Calculated properties

| Compound | Space group | System | Method | Remark | Heat of formation [eV per atom] | measured |
|---|---|---|---|---|---|---|
| ordered BaZr₀.₅Ti₀.₅O₃ | No. 38 | - | PBE | - | -3.22 | - |
| Ti₂RuCu | No. 99 | - | LDA | doubtful: it includes the strain energy of another functional's geometry | -0.19 | - |
| MgBrCl | P2/m | - | HSE06+D3 | - | -1.90 | - |
| TiNbN₂ | No. 187 | - | MACE-MPA-0 (machine-learned potential) | - | -1.28 | - |
| Zr5In3B | P63/mcm | - | PBEsol | - | -0.47 | - |
| Li₄BiSe₂I₃ | No. 160 | - | r²SCAN+D4 | - | -1.14 | - |
| copper monotelluride | No. 129 | - | r²SCAN+rVV10 | - | -0.07 | CuTe (Pmmn): formation enthalpy = -23.6 kJ/mol (powder, 298 K, emf) |
| L12 Pt3Sc | Pm-3m | - | PBEsol | - | -1.06 | formation enthalpy = -380 kJ/mol |
| IrIn₄ | No. 139 | - | r2SCAN | - | -0.14 | - |
| NaTaN2 | Cm | - | r2SCAN | - | -1.12 | - |
| Hf₂CSb₂ | No. 164 | - | r²SCAN+rVV10 | - | -0.69 | - |
| Cs3TlTeS | P21/m | - | optB86b-vdW | - | -0.94 | - |
| ordered Rb₁.₅K₁.₅AgO | No. 166 | - | r²SCAN+rVV10 | - | -0.60 | - |
| Mn₂FeSi | No. 216 | non-spin-polarized | r2SCAN | - | 0.13 | - |
| SrPbTi2O6 | I-42m | - | MACE-MPA-0 (machine-learned potential) | - | -2.88 | - |
| NaSr₂Ni₃N₃ | No. 47 | - | r²SCAN+rVV10 | - | -0.47 | - |
| BaRhH | No. 123 | - | r²SCAN+rVV10 | - | -0.36 | - |
| Sc₂InN₃ | No. 139 | - | LAK | doubtful: it includes the strain energy of another functional's geometry | -1.34 | - |
| SrPt₂Ga₂ | No. 139 | - | r2SCAN | - | -0.90 | - |
| ordered W₀.₅Mo₀.₅Se₂ | No. 187 | - | PBE | doubtful: it includes the strain energy of another functional's geometry | -0.60 | - |
| Co₂Sb₅Te | No. 12 | - | r2SCAN | - | -0.11 | - |
| potassium tetrabromomercurate | No. 227 | - | r²SCAN+rVV10 | - | -1.31 | K2HgBr4 (phase not stated): formation enthalpy = -963.6 kJ/mol |
| Ba₄Bi₂O | No. 139 | - | HSE06 | - | -1.60 | - |
| PaRu₂Ga | No. 123 | - | r2SCAN | - | -0.34 | - |